Simulation summary

crystal & space group & system & functional & remark & result & measured \\
\hline
Na2NpSe3 & C2/m & - & r2SCAN+rVV10 & - & hole eff. mass (b direction) 9.1 mₑ; hole effective mass at 6° from [10$\bar{1}$] 11 mₑ; hole effective mass at 6° from [101] 15 mₑ & - \\
Heusler Ru2TaGa & Fm-3m & (110) surface & DFT (r2SCAN) & - & E$_{vac}$ − E$_{F}$ 4.56 eV & - \\
cadmium iron oxide spinel ferrite & - & - & r2SCAN+U & - & ω$_{max}$ 664 cm^-1; arithmetic mean of the phonon frequencies 328 cm^-1; Debye characteristic temperature from the first moment of the phonon spectrum 629 K; maximum phonon gap 24 cm^-1; ZPVE 61.0 meV per atom; heat capacity per unit mass at constant volume and 298 K 0.482 J/(g K) & - \\
tetragonal SrCuGa$_{2}$Al & No. 119 & - & DFT (r2SCAN) & - & reflectance at a wavelength of 450 nm 54 %; reflectance at a wavelength of 550 nm 52 %; reflectance at a wavelength of 633 nm 45 %; reflectance at a wavelength of 650 nm 44 % & - \\
Fe4AlSi3 & P4/mmm & neutral Fe vacancy, 32-atom cell, from the pure elements & r2SCAN+rVV10 & doubtful: it includes the strain energy of another functional's geometry & defect formation energy 1.51 eV & - \\
monoclinic Zr$_{4}$Co$_{3}$ & No. 12 & - & DFT (r2SCAN) & - & (ρλ)_max (worst transport axis) 32.1 ×10⁻¹⁶ Ω m² & - \\
hexagonal barium nickel trioxide & No. 186 & - & DFT (r2SCAN) & doubtful & cell volume per atom 13.3 Å^3/atom & volume 13.20 Å³/atom (diffraction) \\
trigonal BeMg$_{3}$SeTe$_{3}$ & No. 156 & - & DFT (PBEsol) & - & static dielectric constant 8.3 & - \\
trigonal AgGa(SeO$_{4}$)$_{2}$ & No. 147 & - & hybrid DFT (HSE06) & - & computed bandgap 4.12 eV & - \\
Bi2Se4Cl7 & P-1 & - & r2SCAN+rVV10 & - & energy above the convex hull 4 meV per atom; cohesive energy 2.74 eV/atom; mass density 4.44 g/cc; formation enthalpy with spin-orbit coupling -0.745 eV/atom & - \\
ScPt2Au & I4/mmm & - & DFT (r2SCAN) & - & D(E$_{F}$) 0.33 per eV per atom & - \\
tetragonal AuInTe$_{2}$(001) slab & No. 121 & - & RPBE & relaxed again to a c axis 10% longer than its try's & COOH adsorption energy (RPBE) 0.91 eV; HCOO adsorption energy (RPBE) 1.07 eV; E$_{ads}$(COOH) − E$_{ads}$(HCOO) (RPBE) -0.161 eV & - \\